Calculated properties

## Zr₃MgN (Pm3̄m)
DFT (r2SCAN) results
vibrational entropy at 50 K: 10.5 J/(mol K)
vibrational entropy at 100 K: 40.5 J/(mol K)
vibrational entropy at 200 K: 96.0 J/(mol K)
vibrational entropy at 298 K: 137.5 J/(mol K)
vibrational entropy at 600 K: 218.5 J/(mol K)
vibrational entropy at 1000 K: 280.5 J/(mol K)

## α-B₆O
DFT (r2SCAN) results
vibrational entropy at 50 K: 0.0 J/(mol K)
vibrational entropy at 100 K: 2.1 J/(mol K)
vibrational entropy at 200 K: 14.0 J/(mol K)
vibrational entropy at 298 K: 35.0 J/(mol K)
vibrational entropy at 600 K: 107.8 J/(mol K)
vibrational entropy at 1000 K: 182.0 J/(mol K)
experiment: B0.857143O0.142857 (alloy, R-3m): standard entropy = 5.621 J/(mol K) (298.15 K)

## BaFeSe₂O₈ (P1̄)
r2SCAN+U results
vibrational entropy at 50 K: 28 J/(mol K)
vibrational entropy at 100 K: 85 J/(mol K)
vibrational entropy at 200 K: 190 J/(mol K)
vibrational entropy at 298 K: 271 J/(mol K)
vibrational entropy at 600 K: 446 J/(mol K)
vibrational entropy at 1000 K: 590 J/(mol K)

## NiSiSe₃ (C2/m)
r2SCAN+rVV10 results
vibrational entropy at 50 K: 20.5 J/(mol K)
vibrational entropy at 100 K: 56.0 J/(mol K)
vibrational entropy at 200 K: 115.0 J/(mol K)
vibrational entropy at 298 K: 158.0 J/(mol K)
vibrational entropy at 600 K: 240.0 J/(mol K)
vibrational entropy at 1000 K: 302.5 J/(mol K)